Computed values

Crystal	Symmetry	System	Functional	Result	experiment
NbW3S4Se4	R3m, rhombohedral	two-dimensional crystal, 1L	PBE+D3(BJ)	cleavage energy 0.65 J/m²	-
Ni6GeSi	P4/mmm	neutral Ge-on-Ni antisite (next to 8 Ni and 4 Si), 32-atom cell	GGA-PBE	density of states within about 0.4 eV of the Fermi level 0.565 states/eV per atom	-
TlCuS	P4/nmm	-	HSE	calculated least direct gap 1.54 eV	-
niobium dioxide bromide	Pnma, orthorhombic	-	r²SCAN+rVV10	energy of formation -2.37 eV per atom	-
LiInSi2O6 pyroxene	-	-	HSE	calculated least direct gap 5.82 eV; density 4.02 g/cm³; energy above competing phases 5 meV/atom	-
tin(II) selenide	P2_1/m, monoclinic	-	r²SCAN	mean electron mass 0.14 electron masses	-
WPtSi	F-43m, cubic	-	r²SCAN	lowest optical phonon at the zone centre (negative if imaginary) 174.4 cm⁻¹	-
Mn2SO4	Pnma, orthorhombic	-	r²SCAN	calculated gap between filled and empty bands at the mesh's k-points, which can be wider than the band gap (0 if under 0.1 eV) 1.82 eV	-
K3ZnPH2	R3m, rhombohedral	-	HSE	calculated least direct gap 2.08 eV	-
shandite-type Ni3Tl2S2	-	-	r²SCAN	volume 17.2 Å³ per atom	-
LiLuCl4	P2/c, monoclinic	-	HSE	calculated band gap 6.23 eV	-
W4O11Cl2	P6mm, hexagonal	-	r²SCAN	volume 18.3 Å³ per atom	-
TlAgS	P2_1/m, monoclinic	-	optB86b-vdW	energy of formation -0.20 eV per atom	TlAgS (phase not stated): formation enthalpy = -72.9 kJ/mol (298 K, EMF)
RuAl2	P4/mmm	-	r²SCAN	resistivity at 300 K 8.0 μΩ cm	-
Ag7Sn	P-6m2, hexagonal	-	r²SCAN	volume 18.0 Å³ per atom	-
zirconium tin carbide MAX phase	P6_3/mmc, hexagonal	-	r²SCAN	density 7.19 g/cm³; energy above competing phases -17 meV/atom; cohesive energy 6.44 eV/atom; states at Fermi level 0.38 per eV per atom	density = 7.2 g/cm³ (theoretical density from lattice parameters)
NaCl-type strontium monoselenide	-	-1.2% biaxial strain parallel to (001)	optB88-vdW	volume 30.1 Å³ per atom	unstrained SrSe (Fm-3m): volume = 30.23 Å³/atom (diffraction)
LaLuCd2In2	P3m1, trigonal	-	GGA-PBEsol	phonon-limited resistivity at 300 K along the best direction 21.30 μΩ cm; ratio of the highest to the lowest resistivity by direction 3.30; phonon-limited resistivity at 77 K by Ziman's formula 5.78 μΩ cm; rise of the phonon-limited resistivity with temperature at 300 K 0.34 % per K; Drude lifetime of the electrons at 300 K 34.4 fs; plasma energy in PBEsol 2.27 eV	-
K2CuTaSe4	Fddd	-	r²SCAN+rVV10	energy of formation -1.09 eV per atom	-
Nb6VS8	P2/m, monoclinic	-	r²SCAN	largest atomic moment 2.11 μB; magnetisation 0.00 T; size of the spin polarisation at Fermi level 0.0 %; lead of parallel spins over the best other order -173 meV per magnetic atom	-
rock-salt lanthanum monoselenide	Fm-3m, cubic	-	GGA-PBEsol	electron-phonon coupling constant λ 0.370; electrons' mean free path at 300 K 6.863 nm	electron–phonon coupling constant = 0.42 (by McMillan's formula, quoted in Table S2 with specific-heat data)
HfNb3C4	Pm-3m, cubic	-	GGA-PBEsol	density 9.312 g/cm³; mean distance to the nearest neighbour 2.242 Å; lattice constant a 4.483 Å; mean distance from Hf to its 6 nearest neighbours 2.242 Å; mean distance from Nb to its 6 nearest neighbours 2.242 Å	-
inverse perovskite Ti3InN	-	-	r²SCAN	largest atomic moment 0.38 μB; magnetisation 0.00 T; size of the spin polarisation at Fermi level 0.0 %; lead of parallel spins over the best other order -14.4 meV per magnetic atom	-
Li2AgF6	P2_1/c, monoclinic	-	r²SCAN	volume 11.0 Å³ per atom	-
SrSn2	P63/mmc	-	r²SCAN	volume 33.8 Å³ per atom	-
K3Cu2AuAs2	C2/m	-	r²SCAN+rVV10	volume 24.6 Å³ per atom	-
iron(IV) fluoride	I4/mmm, tetragonal	-	r²SCAN	net moment 0.00 μB per atom	-
demicheleite-(I) (BiSI)	Pnma	-	r²SCAN	hole mass in the heaviest direction 1.77 mₑ; holes' distance to the next band at their edge 0.09 eV; electrons' least distance to the next band, among the states near their edge 0.00 eV; holes' least distance to the next band, among the states near their edge 0.00 eV; limited density-of-states mass of the electrons in r2SCAN 1.15 mₑ	-
AgCuAl2	P4/mmm, tetragonal	-	GGA-PBEsol	bulk modulus 112 GPa	-
CaB2O2F4	Fdd2, orthorhombic	-	GGA-PBE	energy of formation -3.04 eV per atom	-
Fe2MnSn	Cmcm	-	r²SCAN	largest atomic moment 3.44 μB; magnetisation 1.72 T; size of the spin polarisation at Fermi level 48 %; lead of parallel spins over the best other order 14 meV per magnetic atom	Fe2MnSn (P63/mmc): saturation moment per atom = 1.468 μB (polycrystal, 10 K)
Ta2RuCu	I4/mmm, tetragonal	-	BLYP	energy of formation -0.10 eV per atom	-